compound  space group  theory  result  experimental value
vacancy-ordered double perovskite Cs2PdBr6  Fm-3m  r2SCAN+rVV10  electron density-of-states effective mass 1.113 m_0; effective electron mass mn* in the direction of lowest mass 0.562 m_0; m*e along the heaviest axis 0.562 m_0; energy separation to the next conduction band at the CBM 1.00 eV; DOS effective mass md* for holes 6.18 m_0; effective hole mass mh* along the direction of smallest mass 1.654 m_0  -
MnMgBr4  No. 166  r2SCAN+U+rVV10  electron density-of-states effective mass 3.57 m_0; closest approach in energy of the next band to the lowest conduction band in the vicinity of the CBM 0.85 eV; effective electron mass mn* in the direction of lowest mass 1.03 m_0; energy separation to the next conduction band at the CBM 0.99 eV; DOS effective mass md* for holes 3.09 m_0; minimum VB1–VB2 splitting over states near the VBM 0.00 eV  -
Hg2Mn4Sr3P6  No. 12  r2SCAN+rVV10  electron density-of-states effective mass 1.23 m_0; effective electron mass mn* in the direction of lowest mass 0.39 m_0; m*e along the heaviest axis 1.43 m_0; energy separation to the next conduction band at the CBM 0.66 eV; DOS effective mass md* for holes 2.47 m_0; effective hole mass mh* along the direction of smallest mass 0.48 m_0  -
Tl3FeI2F4  P4/mmm  r2SCAN meta-GGA  electron density-of-states effective mass 18.51 m_0; effective electron mass mn* in the direction of lowest mass 40.33 m_0; energy separation to the next conduction band at the CBM 0.25 eV; DOS effective mass md* for holes 3.40 m_0; effective hole mass mh* along the direction of smallest mass 0.51 m_0; splitting between the top two valence bands at the VBM 0.00 eV  -
Li8HfO6  R-3  r2SCAN meta-GGA  electron density-of-states effective mass 7.44 m_0; effective electron mass mn* in the direction of lowest mass 1.66 m_0; m*e along the heaviest axis 5.08 m_0; energy separation to the next conduction band at the CBM 0.31 eV; DOS effective mass md* for holes 3.69 m_0; effective hole mass mh* along the direction of smallest mass 1.60 m_0  -
ZnAs2 (zinc diarsenide)  No. 14  r2SCAN+rVV10  electron density-of-states effective mass 0.17 m_0; effective electron mass mn* in the direction of lowest mass 0.10 m_0; m*e along the heaviest axis 0.29 m_0; energy separation to the next conduction band at the CBM 0.50 eV; DOS effective mass md* for holes 0.89 m_0; effective hole mass mh* along the direction of smallest mass 0.12 m_0  electron mass = 0.35 m_e (monoclinic), hole mass = 0.89 m_e (analysis of exciton-polariton optical spectra)
Ta3Ba2KO10  No. 38  r2SCAN meta-GGA  electron density-of-states effective mass 0.87 m_0; effective electron mass mn* in the direction of lowest mass 0.30 m_0; energy separation to the next conduction band at the CBM 0.56 eV; DOS effective mass md* for holes 2.21 m_0; effective hole mass mh* along the direction of smallest mass 1.21 m_0; splitting between the top two valence bands at the VBM 0.25 eV  -
Lu2InGa3O9  P63cm  r2SCAN meta-GGA  electron density-of-states effective mass 0.32 m_0; effective electron mass mn* in the direction of lowest mass 0.32 m_0; m*e along the heaviest axis 0.32 m_0; energy separation to the next conduction band at the CBM 1.69 eV; DOS effective mass md* for holes 4.48 m_0; effective hole mass mh* along the direction of smallest mass 3.22 m_0  -
RbAuI3  C2/m  r2SCAN+rVV10  electron density-of-states effective mass 1.10 m_0; effective electron mass mn* in the direction of lowest mass 0.11 m_0; energy separation to the next conduction band at the CBM 2.72 eV; DOS effective mass md* for holes 1.06 m_0; effective hole mass mh* along the direction of smallest mass 0.25 m_0; hole effective mass in the heaviest direction 2.98 m_0  -
ScOCl (scandium oxychloride)  No. 59  r2SCAN+D4  electron density-of-states effective mass 4.25 m_0; closest approach in energy of the next band to the lowest conduction band in the vicinity of the CBM 0.08 eV; effective electron mass mn* in the direction of lowest mass 0.86 m_0; energy separation to the next conduction band at the CBM 0.14 eV; DOS effective mass md* for holes 4.14 m_0; minimum VB1–VB2 splitting over states near the VBM 0.00 eV  -
rocksalt lanthanum phosphide  -  r2SCAN meta-GGA  electron density-of-states effective mass 0.502 m_0; effective electron mass mn* in the direction of lowest mass 0.16 m_0; m*e along the heaviest axis 0.16 m_0; energy separation to the next conduction band at the CBM 3.11 eV; DOS effective mass md* for holes 1.041 m_0; effective hole mass mh* along the direction of smallest mass 0.379 m_0  -
BiSI  P4/nmm  r2SCAN+rVV10  electron density-of-states effective mass 0.61 m_0; effective electron mass mn* in the direction of lowest mass 0.14 m_0; m*e along the heaviest axis 0.86 m_0; energy separation to the next conduction band at the CBM 0.43 eV; DOS effective mass md* for holes 7.42 m_0; effective hole mass mh* along the direction of smallest mass 0.72 m_0  -
Bi3O2S2Cl  I4mm  r2SCAN+D4  electron density-of-states effective mass 1.06 m_0; closest approach in energy of the next band to the lowest conduction band in the vicinity of the CBM 0.33 eV; effective electron mass mn* in the direction of lowest mass 0.15 m_0; energy separation to the next conduction band at the CBM 0.38 eV; DOS effective mass md* for holes 0.86 m_0; minimum VB1–VB2 splitting over states near the VBM 0.63 eV  -
Ga2ZnGeO6  No. 146  r2SCAN meta-GGA  electron density-of-states effective mass 0.26 m_0; effective electron mass mn* in the direction of lowest mass 0.26 m_0; m*e along the heaviest axis 0.26 m_0; energy separation to the next conduction band at the CBM 3.87 eV; DOS effective mass md* for holes 7.69 m_0; effective hole mass mh* along the direction of smallest mass 2.76 m_0  -
SnHfTl2Se4  No. 15  r2SCAN+rVV10  electron density-of-states effective mass 0.32 m_0; effective electron mass mn* in the direction of lowest mass 0.20 m_0; m*e along the heaviest axis 0.47 m_0; energy separation to the next conduction band at the CBM 0.84 eV; DOS effective mass md* for holes 0.38 m_0; effective hole mass mh* along the direction of smallest mass 0.25 m_0  -
Zn4CaO5  No. 82  r2SCAN meta-GGA  electron density-of-states effective mass 0.282 m_0; effective electron mass mn* in the direction of lowest mass 0.287 m_0; m*e along the heaviest axis 0.295 m_0; energy separation to the next conduction band at the CBM 4.33 eV; DOS effective mass md* for holes 4.879 m_0; effective hole mass mh* along the direction of smallest mass 2.527 m_0  -
rocksalt yttrium nitride  -  r2SCAN+rVV10  electron density-of-states effective mass 0.63 m_0; effective electron mass mn* in the direction of lowest mass 0.22 m_0; m*e along the heaviest axis 0.22 m_0; energy separation to the next conduction band at the CBM 5.00 eV; DOS effective mass md* for holes 1.28 m_0; effective hole mass mh* along the direction of smallest mass 0.50 m_0  -
Ga3AsSe2  No. 156  r2SCAN+D4  electron density-of-states effective mass 0.12 m_0; closest approach in energy of the next band to the lowest conduction band in the vicinity of the CBM 1.15 eV; effective electron mass mn* in the direction of lowest mass 0.11 m_0; m*e along the heaviest axis 0.14 m_0; energy separation to the next conduction band at the CBM 1.25 eV; DOS effective mass md* for holes 0.74 m_0  -
Cd2ZnTeO6  P-1  r2SCAN+rVV10  electron density-of-states effective mass 0.25 m_0; effective electron mass mn* in the direction of lowest mass 0.25 m_0; m*e along the heaviest axis 0.26 m_0; energy separation to the next conduction band at the CBM 3.14 eV; DOS effective mass md* for holes 5.28 m_0; effective hole mass mh* along the direction of smallest mass 1.20 m_0  -
BaO  Cmcm  r2SCAN meta-GGA  electron density-of-states effective mass 0.95 m_0; effective electron mass mn* in the direction of lowest mass 0.48 m_0; m*e along the heaviest axis 0.69 m_0; energy separation to the next conduction band at the CBM 1.03 eV; DOS effective mass md* for holes 3.44 m_0; effective hole mass mh* along the direction of smallest mass 1.40 m_0  BaO (phase not stated): electron mass = 0.86 m_e (500 to 700 K, polaron, Hall mobility)
Cd3SbI3  No. 6  r2SCAN+rVV10  electron density-of-states effective mass 0.19 m_0; effective electron mass mn* in the direction of lowest mass 0.17 m_0; m*e along the heaviest axis 0.24 m_0; energy separation to the next conduction band at the CBM 0.58 eV; DOS effective mass md* for holes 0.76 m_0; effective hole mass mh* along the direction of smallest mass 0.13 m_0  -
FeO2  Ima2  r2SCAN meta-GGA  electron density-of-states effective mass 3.861 m_0; effective electron mass mn* in the direction of lowest mass 0.791 m_0; m*e along the heaviest axis 8.685 m_0; energy separation to the next conduction band at the CBM 0.00 eV; DOS effective mass md* for holes 2.67 m_0; effective hole mass mh* along the direction of smallest mass 1.158 m_0  -
AgK2SbBr6  No. 225  r2SCAN+rVV10  electron density-of-states effective mass 0.70 m_0; effective electron mass mn* in the direction of lowest mass 0.28 m_0; m*e along the heaviest axis 0.28 m_0; energy separation to the next conduction band at the CBM 2.46 eV; DOS effective mass md* for holes 0.94 m_0; effective hole mass mh* along the direction of smallest mass 0.34 m_0  -
scheelite zirconium germanate  -  r2SCAN+rVV10  electron density-of-states effective mass 3.83 m_0; effective electron mass mn* in the direction of lowest mass 0.92 m_0; m*e along the heaviest axis 3.65 m_0; energy separation to the next conduction band at the CBM 0.51 eV; DOS effective mass md* for holes 9.45 m_0; effective hole mass mh* along the direction of smallest mass 2.29 m_0  -